Calculated properties

cubic PtAl in Pm-3m, on the lattice of PtCu by LAK → calculated E_g 0.00 eV; vs experiment: unstrained PtAl (cubic chiral B20 (FeSi type), P213): band gap 0 eV (metallic, no gap)
monoclinic In2Ga2S5Se in C2, (100)-oriented surface, 18.6 Å film by DFT-r2SCAN (remark: doubtful: the cells may differ in a second way, such as a distortion that only some of them made, so their differences needn't come from the stated change) → calculated E_g 1.37 eV
tetragonal Tl2CdSnS4 in I-42m by DFT-HSE06 → calculated E_g 1.44 eV
monoclinic CdVI4 in C2/m by DFT-HSE06 → calculated E_g 2.73 eV
tetragonal Ti5Al11 in P4mm, +1.2% uniaxial strain along [110] by DFT-HSE06 → calculated E_g 0.00 eV
rhombohedral ScInC in R-3m, on the lattice of ScInO by DFT-HSE06 → calculated E_g 0.00 eV
tetragonal CsKPdC2 in P41212 by DFT-HSE06 → calculated E_g 2.43 eV
SbVO4 in P21/c by HISS (remark: not the ground state; doubtful) → calculated E_g 3.05 eV